First-principles data

monoclinic Ba₃Si₄As₆ [#11] was studied in r2SCAN+rVV10, where its electron effective mass mn* (density of states) equals 0.89 mₑ, its effective density of states in the conduction band at room temperature equals 2.1e+19 per cm³, its ΔE to next CB equals 0.07 eV, its mh equals 0.62 mₑ, its mdh* equals 0.68 mₑ and its valence band effective density of states Nv at room temperature equals 1.4e+19 per cm³.
Within HSE06+SOC, orthorhombic BaP₁₀ [#36] is found to have a Seebeck coefficient Sb of the undoped material at 900 K of -313 μV K⁻¹.
Within PET-MAD-S 1.6 (machine-learned potential), monoclinic Ag₂ZnSiO₄ [#7] (uniaxial [001] strain of +1%, laterally clamped) is found to have a lowest Γ-point phonon frequency excluding acoustic modes (imaginary reported as negative) of 41.83 1/cm.
Within HSE06, Al at the Ge position (AlGe) in gamma-calcium orthogermanate (remark: further charges may be stable) is found to have an E_ZPL (electron capture, initial charge 0) of 4.12 eV, a lattice relaxation energy for electron capture by the 0 charge state of 1.54 eV, a mean phonon energy ħω for electron capture at q = 0 of 58 meV, a lower bound on the electron–phonon coupling strength (Huang–Rhys S) for electron capture at defect charge 0 of 26.5, a classical barrier for nonradiative electron capture in the 0 charge state of 1.09 eV and a luminescence peak if a centre of charge 0 captures an electron radiatively of 2.59 eV.
Within r²SCAN, orthorhombic BaPd₅Au₇ [#44] is found to have a principal component of the electric field gradient at the barium site of 1.49 ×10²¹ V/m², an unsigned quadrupole coupling constant (QCC) of Ba of 8.50 MHz and a position of the highest-frequency peak in the barium NQR spectrum of 4.28 MHz.
monoclinic La₅Ga₂Ge₅ [#12] was studied in r²SCAN, where its average Bader volume per La atom equals 24.1 Å^3, its average Bader volume per Ga atom equals 20.9 Å^3 and its average Bader volume per Ge atom equals 28.9 Å^3.
Within r²SCAN, NbGe2 [P6422] is found to have a √⟨u_c²⟩ of Nb at 298 K of 0.055 Å, an rms vibrational amplitude of niobium in a direction perpendicular to c at 298 K of 0.058 Å, a √⟨u_c²⟩ of Ge at 298 K of 0.063 Å and an rms vibrational amplitude of germanium in a direction perpendicular to c at 298 K of 0.071 Å.
Within r2SCAN+D3(BJ), trigonal Pt₃Se₄Te₂ [#156] is found to have a lowest Γ-point phonon frequency excluding acoustic modes (imaginary reported as negative) of 30.45 1/cm.
tetragonal MnPt₆Al [#123] was studied in r²SCAN, where its imaginary part of the interband dielectric function at 3 eV equals 17 and its imaginary part of the interband dielectric function at 5 eV equals 5.4.
zinc-blende GaP [F-43m] was studied in r2SCAN+D3(BJ)-ATM, where its average volume per atom equals 20.0 Å³/atom. As measured, it has a volume of 20.24 Å³/atom (diffraction).
trigonal Hf₃TaS₇Se [#156] was studied in HSE06+D3(BJ) (remark: doubtful), where its electronic DOS in a window of about ±0.4 eV centered on the Fermi energy equals 0.163 states/eV per atom.
Within r2SCAN+U, orthorhombic MgV₄O₁₀ [#25] is found to have an average Bader volume per Mg atom of 5.5 Å^3, an average Bader volume per V atom of 7.4 Å^3 and an average Bader volume per O atom of 14.7 Å^3.